DFT results

Formula  Symmetry  Method  Result  measured
tetragonal Ru₂SnY₅  I4/mcm, No. 140  r2SCAN  shear modulus 23.6 GPa; Young's modulus 63.1 GPa; Poisson ratio 0.34; density 6.27 g/cm³; hydrostatic bulk modulus 61.4 GPa; universal anisotropy index 0.67  -
triclinic MgO₁₆Ti₈  P1, No. 1  r2SCAN+U  shear modulus 62.3 GPa; Young's modulus 166 GPa; Poisson ratio 0.33; density 3.99 g/cm³; hydrostatic bulk modulus 164 GPa; universal anisotropy index 1.1  -
orthorhombic B₃Fe₈Si₂  Pmmn, No. 59  r2SCAN  shear modulus 115 GPa; Young's modulus 292 GPa; Poisson ratio 0.26; density 6.89 g/cm³; hydrostatic bulk modulus 206 GPa; universal anisotropy index 0.20  -
hexagonal Mg₃Ru₂Sn₃Zn  P6̄2m, No. 189  r2SCAN  shear modulus 49.4 GPa; Young's modulus 127 GPa; Poisson ratio 0.29; density 7.21 g/cm³; hydrostatic bulk modulus 101 GPa; universal anisotropy index 0.13  -
orthorhombic TeTiZr  Pnma, No. 62  r2SCAN  shear modulus 59.9 GPa; Young's modulus 155 GPa; Poisson ratio 0.29; density 7.28 g/cm³; hydrostatic bulk modulus 125 GPa; universal anisotropy index 0.62  -
cubic BiRhTe  P2₁3, No. 198  r2SCAN  shear modulus 59.6 GPa; Young's modulus 150 GPa; Poisson ratio 0.26; density 10.3 g/cm³; hydrostatic bulk modulus 103 GPa; universal anisotropy index 0.20  BiRhTe (pyrite type): density 10.61 g/cm³ (298 K, X-ray density)
rhombohedral AlB₆O₁₈ScSr₆  R3̄, No. 148  r2SCAN  shear modulus 55 GPa; Young's modulus 139 GPa  -
ScRuAuZn  Pmmm  r2SCAN  shear modulus 61.3 GPa; Young's modulus 162 GPa; Poisson ratio 0.32; density 10.8 g/cm³; hydrostatic bulk modulus 153 GPa; universal anisotropy index 0.90  -
Ho6Ni16Si7  Fm-3m  r2SCAN  shear modulus 76 GPa; Young's modulus 197 GPa  -
rhombohedral Bi₇Sb₃  R3m, No. 160  r2SCAN+rVV10  shear modulus 18.4 GPa; Young's modulus 47.3 GPa; Poisson ratio 0.28; density 8.88 g/cm³; hydrostatic bulk modulus 32.6 GPa; universal anisotropy index 2.6  -
monoclinic Ga₂Mg₃Se₆  C2, No. 5  r2SCAN+rVV10  shear modulus 18 GPa; Young's modulus 48 GPa  -
rhombohedral FOSm  -  r2SCAN  shear modulus 66.2 GPa; Young's modulus 172 GPa; Poisson ratio 0.30; density 7.23 g/cm³; hydrostatic bulk modulus 141 GPa; universal anisotropy index 0.26  FOSm (phase not stated): density 7.17 g/cm³
Mo3Ni20B6  Fm-3m  r2SCAN  shear modulus 107 GPa; Young's modulus 283 GPa  -
Sr2(CN2)F2  P-3m1  r2SCAN  shear modulus 13.8 GPa; Young's modulus 38.7 GPa; Poisson ratio 0.40; density 3.57 g/cm³; hydrostatic bulk modulus 66.4 GPa; universal anisotropy index 6.6  -
monoclinic InO₄V  C2/m, No. 12  r2SCAN+rVV10  shear modulus 39 GPa; Young's modulus 107 GPa  -
Li2ZnSiO4  Pmn21  r2SCAN+U  shear modulus 53 GPa; Young's modulus 135 GPa  -
orthorhombic Ga₂HoPd  Cmcm, No. 63  r2SCAN  shear modulus 56.1 GPa; Young's modulus 144 GPa; Poisson ratio 0.28; density 9.45 g/cm³; hydrostatic bulk modulus 110 GPa; universal anisotropy index 0.48  -
monoclinic As₂O₈SrZn₂  P2₁/c, No. 14  r2SCAN  shear modulus 20.8 GPa; Young's modulus 56.1 GPa; Poisson ratio 0.35; density 4.24 g/cm³; hydrostatic bulk modulus 61.8 GPa; universal anisotropy index 1.2  -
orthorhombic BPd₃  Pnma, No. 62  r2SCAN  shear modulus 55.3 GPa; Young's modulus 151 GPa; Poisson ratio 0.37; density 10.8 g/cm³; hydrostatic bulk modulus 190 GPa; universal anisotropy index 0.53  density 10.925 g/cm³ (X-ray)
monoclinic O₇Sc₂Si₂  P2₁/c, No. 14  r2SCAN+rVV10  shear modulus 81 GPa; Young's modulus 210 GPa  O7Sc2Si2 (beta (type C), C2/m): Young's modulus 229 GPa (ceramic, 300 K, nanoindentation)
monoclinic CaLaMoO₆Ti  P2₁, No. 4  r2SCAN+U  shear modulus 82 GPa; Young's modulus 213 GPa  -
monoclinic AlCo₃NiSi₃  Pm, No. 6  r2SCAN  shear modulus 105 GPa; Young's modulus 264 GPa  -
Cu(NO3)2  P-1  r2SCAN+rVV10  shear modulus 21.0 GPa; Young's modulus 53.0 GPa; Poisson ratio 0.26; density 3.32 g/cm³; hydrostatic bulk modulus 32.5 GPa; universal anisotropy index 2.5  -
monoclinic GeKNa₃Nb₂O₁₂Te  C2/m, No. 12  r2SCAN  shear modulus 79 GPa; Young's modulus 196 GPa  -